At the DFT-LDA level, orthorhombic InAl2P2Sb (space group Imm2) shows a V/N of 24.0 Å^3/atom. According to SG4, rhombohedral Ti2InN (space group R3m) has a V/N of 14.0 Å^3/atom. At the GGA-PBEsol level, A15 Ti3Ir (space group Pm-3n) shows a V/N of 15.2 Å^3/atom. As measured, it has a volume of 15.64 Å³/atom (diffraction). At the r2SCAN+rVV10 level, monoclinic ordered Hg0.5Zn0.5Sb (space group P21/m) shows a V/N of 28.0 Å^3/atom. According to PET-OMat-S (machine-learned potential), orthorhombic LuCu2Si (space group Cmcm) has a V/N of 15.6 Å^3/atom. At the r²SCAN level, tetragonal Nb8V2Re4O7 (space group P4/mmm) shows a V/N of 13.0 Å^3/atom. According to r2SCAN+rVV10, rock salt calcium telluride (space group Fm-3m) has a V/N of 32.0 Å^3/atom. Measurements on CaTe (Fm-3m) find a volume of 31.93 Å³/atom (diffraction). At the GFN1-xTB (tight binding) level, monoclinic In7P2As3Sb2 (space group Cm) shows a V/N of 29.0 Å^3/atom. At the PET-MAD-S 1.6+D3(BJ) (machine-learned potential) level, rhombohedral SrLaAsSe (space group R3m) shows a V/N of 29.9 Å^3/atom. According to r²SCAN, Sr2IrO4 (space group I41/acd) has a V/N of 13.9 Å^3/atom. In the lab, it shows a volume of 13.89 Å³/atom (diffraction). According to PET-OMAD-S (machine-learned potential), Cd2ZnS3 (space group Imm2) has a V/N of 22.7 Å^3/atom. According to rVV10, WMo3S4Se2Te2 (space group P3m1) has a V/N of 21.0 Å^3/atom. At the GGA-PBEsol level, monoclinic Rb2Au2HfTe4 (space group C2/m) shows a V/N of 30.2 Å^3/atom. At the HSE level, rhombohedral NbCo3NiAg (space group R3m) (remark: doubtful) shows a V/N of 13.3 Å^3/atom. According to r²SCAN, LaIrPdSn2 (space group P4/nmm) has a V/N of 22.4 Å^3/atom. At the r²SCAN level, monoclinic Ag8In2Sn (space group C2/m) shows a V/N of 18.7 Å^3/atom. At the HSE level, NaAlTiSe4 (space group I-4) shows a V/N of 29.3 Å^3/atom. According to r²SCAN, rhombohedral Sr3Ta2O8 (space group R-3m) has a V/N of 15.7 Å^3/atom. According to r²SCAN, ScIn2N3 (space group Cm) has a V/N of 14.1 Å^3/atom. According to r2SCAN+U, monoclinic RbLaCuO3 (space group C2/m) has a V/N of 16.4 Å^3/atom. According to r2SCAN+rVV10, trigonal RbErGeBr6 (space group P312) has a V/N of 36.1 Å^3/atom. According to r²SCAN, tetragonal La2NiIn10 (space group I4/mmm) has a V/N of 26.0 Å^3/atom. According to SevenNet-0 (machine-learned potential), A15 V3As has a V/N of 13.4 Å^3/atom. According to HSE, rhombohedral CdInAsS (space group R3m) has a V/N of 27.1 Å^3/atom.